Computed values

Within HSE, ordered In₀.₂Al₀.₈P₀.₂As₀.₈ (#160) is found to have a calculated smallest direct gap of 1.895 eV.

calcium zirconium sulfide (Ca₆ZrS₈) (#225) was studied in HSE, where its calculated smallest direct gap equals 3.103 eV.

the ordered CuIn₀.₅Ga₀.₅SeTe(100) surface (#5) (8.8 Å thick film) was studied in HISS+SOC, where its calculated smallest direct gap equals 2.039 eV.

Within HSE, YPO₂S (#156) is found to have a calculated smallest direct gap of 3.399 eV.

Si₄C₃Ge (#121) (P = 7.5 GPa) was studied in r2SCAN0, where its calculated smallest direct gap equals 1.549 eV.

Within r²SCAN, the (010) surface of TlF₃ (thallium trifluoride) (#62) (10.6 Å thick film) is found to have a calculated smallest direct gap of 2.342 eV.

As measured, BaSe (phase not stated) has a smallest direct gap of 3.66 eV (2 K, at X). Within HSE, BaSe (barium selenide) (#194) is found to have a calculated smallest direct gap of 2.877 eV.

ScGeNO2 (Imma) was studied in HSE, where its calculated smallest direct gap equals 2.507 eV and its hole mass (harmonic mean over directions) equals 0.714 m_e.

Measurements on BaAl2O4 (P63) find an optical gap of 6.5 eV (roughly, at 10 K, by ultraviolet excitation spectroscopy, on a powder). Within vdW-DF-cx, high-temperature hexagonal barium monoaluminate (-1.2% (0001) biaxial strain) is found to have a calculated smallest direct gap of 4.405 eV.

AuSbS2 (P-1) was studied in HSE12, where its calculated smallest direct gap equals 2.400 eV.

gallium aluminum arsenide (Ga₂AlAs₃) (#156) (P = 4 GPa) was studied in HSE, where its calculated smallest direct gap equals 2.037 eV.

Within HSE12s, ordered Sc₀.₇₅Ga₀.₂₅N (#139) is found to have a calculated smallest direct gap of 1.799 eV.

GeC (R3m) was studied in PBEsol+D3(BJ), where its calculated smallest direct gap equals 3.146 eV.

Experiment gives GeO2 (P42/mnm) a band gap of 4.68 eV (rutile, 10 K, optical absorption). argutite (germanium oxide) was studied in SCAN0, where its calculated smallest direct gap equals 4.900 eV.

the HgSbTeI(010) surface (#8) (10.6 Å thick film) was studied in HSE, where its calculated smallest direct gap equals 1.412 eV.

Within HISS, the (10-11) surface of SrMg2As2 (P-3m1) (13.5 Å film) is found to have a calculated smallest direct gap of 2.498 eV.